Calculated properties

harmonic phonons (r2SCAN, with PBEsol's Born charges) gives CFGdN<sub>2</sub> [Cmcm] a S<sub>vib</sub>(298 K, r2SCAN) of 97.5 J/(mol K), a lowest cell-doubling phonon frequency (r2SCAN, negative if imaginary) of 56 cm-1, a highest optical phonon frequency at the Gamma point calculated with r2SCAN without LO/TO splitting of 2094 cm-1, an average phonon frequency ⟨ω⟩ calculated with r2SCAN of 495 cm-1, a r2SCAN ZPE of 92.1 meV per atom and a softest unstable phonon frequency calculated with the r2SCAN functional (negative, or 0 if there is none) of 0 cm-1.

r2SCAN, harmonic, at constant volume gives Ag<sub>2</sub>GdIn [Fm-3m] a harmonic phonon specific heat C<sub>ph</sub> at 298 K using the r2SCAN functional of 98.0 J/(mol K).

a learned potential, harmonic, on a structure that the potential relaxed and DFT didn't gives AsF<sub>6</sub>K [R3m] an ω<sub>upper</sub>/ω<sub>lower</sub> of the lowest phonon gap (MLIP, 1 if none) of 1.09, an E<sub>ZP</sub> (ML potential) of 61.3 meV per atom and a MLIP vibrational entropy S<sub>vib</sub> at 298 K of 208.8 J/(mol K).

In the lab, CrCuO2 (R-3m) shows a heat capacity of 76.52 J/(mol K) (powder, 298.15 K, DSC and drop calorimetry). a learned potential, quasi-harmonic to first order, at constant pressure, on a structure that the potential relaxed and DFT didn't predicts that CrCuO<sub>2</sub> [R-3m] has a heat capacity at constant pressure at 300 K by a learned potential of 74.4 J/(mol K).

Measurements on NTi (Fm-3m) find a Sommerfeld coefficient of 2.5 mJ/(mol K²) (low-temperature specific heat). r2SCAN with the coupling to phonons gives rock salt NTi a r2SCAN Sommerfeld coefficient of 3.36 mJ/(mol K²).

DFT (PBEsol) predicts that sulvanite-type Cu<sub>3</sub>TaTe<sub>4</sub> has a lowest optical phonon frequency at Γ (imaginary shown as negative) of 64.41 cm-1, a mean linear expansion coefficient α at room temperature of 12.47 ×10⁻⁶ K⁻¹, a thermodynamic Grüneisen parameter γ<sub>th</sub> at room temperature of 0.852, a Cp (300 K) of 193.68 J/(mol K) and a third-law entropy at 298.15 K of 319.20 J/(mol K).

When HoAl2 (Fd-3m) is measured, the melting point is 1803 K. PET-OMat corrected by r2SCAN, by thermodynamic integration predicts that HoAl2 [Fd-3m] has a temperature of fusion (T<sub>fus</sub>) of 1916 K, a heat of fusion by a potential corrected by DFT of 101.7 kJ/mol and a ΔV/V on melting (DFT-corrected MLIP) of 12.3 %.

In experiments on MgO (Fm-3m), the linear thermal expansion coefficient is 13.5 10⁻⁶/K (mean value), the Grüneisen parameter is 1.52 (thermodynamic properties analysis), the heat capacity is 37.2 J/(mol K) (periclase, 298 K) and the standard entropy is 26.94 J/(mol K) (298.15 K). DFT (PBEsol) predicts that rock salt MgO has a mean linear expansion coefficient α at room temperature of 10.72 ×10⁻⁶ K⁻¹, a thermodynamic Grüneisen parameter γ<sub>th</sub> at room temperature of 1.569, a Cp (300 K) of 37.70 J/(mol K) and a third-law entropy at 298.15 K of 27.48 J/(mol K).

Experimentally, CMgO3 (R-3c) has a linear thermal expansion coefficient of 11 10⁻⁶/K (calcite), a Grüneisen parameter of 1.4 (magnesite, macroscopic thermodynamic value), a heat capacity of 75.52 J/(mol K) (298 K) and a standard entropy of 65.7 J/(mol K) (magnesite, 298.15 K). DFT (PBEsol) predicts that magnesite (CMgO<sub>3</sub>) has a lowest optical phonon frequency at Γ (imaginary shown as negative) of 213.3 cm-1, a mean linear expansion coefficient α at room temperature of 10.90 ×10⁻⁶ K⁻¹, a thermodynamic Grüneisen parameter γ<sub>th</sub> at room temperature of 1.322, a Cp (300 K) of 76.50 J/(mol K) and a third-law entropy at 298.15 K of 65.45 J/(mol K).

a learned potential, quasi-harmonic to first order, at constant pressure, on a structure that the potential relaxed and DFT didn't predicts that Ga5Si11As4 [P-4m2] has a heat capacity at constant pressure at 300 K by a learned potential of 430 J/(mol K).

Measurements on Pb (Fm-3m) find a Sommerfeld coefficient of 2.99 mJ/(mol K²) (fcc). r2SCAN, with the coupling to phonons gives Pb [Fm-3m] (mu star: 0.09) a r2SCAN Sommerfeld coefficient of 3.06 mJ/(mol K²).

Experimentally, ZnSe (F-43m) has a linear thermal expansion coefficient of 7 10⁻⁶/K (298 K, approximate value), a linear thermal expansion coefficient of 7.7 10⁻⁶/K (Kodak Irtran 4), a linear thermal expansion coefficient of 7.57 10⁻⁶/K (polycrystal, 293 to 443 K), a Grüneisen parameter of 0.75 (high-temperature value, thermal expansion) and a heat capacity of 50 J/(mol K) (298 K, experimental value from handbooks). PET-OMAD-S (machine-learned potential) gives wurtzite ZnSe [P63mc] a lowest optical phonon frequency at Γ (imaginary shown as negative) of 54.04 cm-1, a mean linear expansion coefficient α at room temperature of 8.952 ×10⁻⁶ K⁻¹, a linear thermal expansion coefficient perpendicular to the c axis at room temperature of 9.042 ×10⁻⁶ K⁻¹, a linear thermal expansion coefficient parallel to the c axis at room temperature of 8.772 ×10⁻⁶ K⁻¹, a thermodynamic Grüneisen parameter γ<sub>th</sub> at room temperature of 0.973 and a Cp (300 K) of 47.70 J/(mol K).

When Li2MoO4 (R-3) is measured, the standard entropy is 30 cal/(mol K) (298 K) and the heat capacity is 132.4 J/(mol K) (298.15 K, low-temperature calorimetry). PBEsol, harmonic gives Li<sub>2</sub>MoO<sub>4</sub> [C2] a ratio of upper to lower edge frequency of the lowest phonon band gap (PBEsol, 1 if no gap) of 1.48, a ZPE (PBEsol) of 73.3 meV per atom, a vibrational contribution to the entropy at T = 298 K from DFT-PBEsol of 137.2 J/(mol K) and a PBEsol harmonic phonon heat capacity C<sub>V</sub> at 298 K of 127.4 J/(mol K).

PET-MAD, harmonic, at constant volume, on a structure that the potential relaxed and DFT didn't predicts that B<sub>2</sub>Nb<sub>4</sub>Sn [I4/mcm] (element: Sn) has a harmonic vibrational heat capacity at T = 298 K using a machine-learning force field (MLFF) of 142.8 J/(mol K).

PET-MAD, harmonic, at constant volume, on a structure that the potential relaxed and DFT didn't predicts that BaS<sub>3</sub>Sr<sub>2</sub> [P6<sub>3</sub>/mmc] has a harmonic vibrational heat capacity at T = 298 K using a machine-learning force field (MLFF) of 142.2 J/(mol K).

PET-MAD, harmonic (on a structure that the potential relaxed and DFT didn't) gives AgMgSb [C2/m] an ω<sub>upper</sub>/ω<sub>lower</sub> of the lowest phonon gap (MLIP, 1 if none) of 1.03, an E<sub>ZP</sub> (ML potential) of 21.7 meV per atom, a MLIP vibrational entropy S<sub>vib</sub> at 298 K of 128.4 J/(mol K) and a harmonic vibrational heat capacity at T = 298 K using a machine-learning force field (MLFF) of 72.6 J/(mol K).

PBEsol, harmonic predicts that HfIrSn [F-43m] has a ratio of upper to lower edge frequency of the lowest phonon band gap (PBEsol, 1 if no gap) of 1, a ZPE (PBEsol) of 22.9 meV per atom and a vibrational contribution to the entropy at T = 298 K from DFT-PBEsol of 119.1 J/(mol K).

PET-OMAD-S (machine-learned potential) predicts that AlN<sub>3</sub>Sc<sub>2</sub> [I4/mmm] has a third-law entropy at 298.15 K of 91.92 J/(mol K).

PBEsol, quasi-harmonic to first order, at constant pressure predicts that SbScTe [P4/nmm] has a heat capacity at constant pressure at 300 K by PBEsol of 74.7 J/(mol K).

PBEsol, harmonic predicts that NaZnP [P63/mmc] (element: Na) has a ratio of upper to lower edge frequency of the lowest phonon band gap (PBEsol, 1 if no gap) of 1.44, a ZPE (PBEsol) of 33.5 meV per atom, a vibrational contribution to the entropy at T = 298 K from DFT-PBEsol of 99.6 J/(mol K), a PBEsol harmonic phonon heat capacity C<sub>V</sub> at 298 K of 69.3 J/(mol K), an average Na vibrational frequency (PBEsol) of 139 cm-1 and a PBEsol rms displacement of Na along one axis at 298 K of 0.146 angstrom.

Experiment gives B2Sc (P6/mmm) a linear thermal expansion coefficient of 7.1 10⁻⁶/K (293 to 873 K, average over directions) and a linear thermal expansion coefficient of 7.6 10⁻⁶/K (AlB2 type, along c, 293 to 873 K, X-ray diffraction). DFT (PBEsol) gives AlB2-type B<sub>2</sub>Sc a lowest optical phonon frequency at Γ (imaginary shown as negative) of 427.7 cm-1, a mean linear expansion coefficient α at room temperature of 5.647 ×10⁻⁶ K⁻¹, a linear thermal expansion coefficient perpendicular to the c axis at room temperature of 4.290 ×10⁻⁶ K⁻¹, a linear thermal expansion coefficient parallel to the c axis at room temperature of 8.359 ×10⁻⁶ K⁻¹, a thermodynamic Grüneisen parameter γ<sub>th</sub> at room temperature of 1.234 and a Cp (300 K) of 48.84 J/(mol K).

DFT (PBEsol) predicts that RbS<sub>2</sub>Y [R-3m] has a lowest optical phonon frequency at Γ (imaginary shown as negative) of 78.05 cm-1, a mean linear expansion coefficient α at room temperature of 14.35 ×10⁻⁶ K⁻¹, a linear thermal expansion coefficient perpendicular to the c axis at room temperature of 11.88 ×10⁻⁶ K⁻¹, a linear thermal expansion coefficient parallel to the c axis at room temperature of 19.29 ×10⁻⁶ K⁻¹, a thermodynamic Grüneisen parameter γ<sub>th</sub> at room temperature of 1.359 and a Cp (300 K) of 95.56 J/(mol K).

PET-OMAD-S (machine-learned potential) predicts that BeS<sub>3</sub>Zn<sub>2</sub> [P3m1] has a lowest optical phonon frequency at Γ (imaginary shown as negative) of 65.23 cm-1, a mean linear expansion coefficient α at room temperature of 6.852 ×10⁻⁶ K⁻¹, a linear thermal expansion coefficient perpendicular to the c axis at room temperature of 6.750 ×10⁻⁶ K⁻¹, a linear thermal expansion coefficient parallel to the c axis at room temperature of 7.056 ×10⁻⁶ K⁻¹, a thermodynamic Grüneisen parameter γ<sub>th</sub> at room temperature of 0.823 and a Cp (300 K) of 128.52 J/(mol K).

PET-OMAD-S (machine-learned potential) predicts that CO<sub>4</sub>Zr [I4<sub>1</sub>/amd] has a third-law entropy at 298.15 K of 69.96 J/(mol K).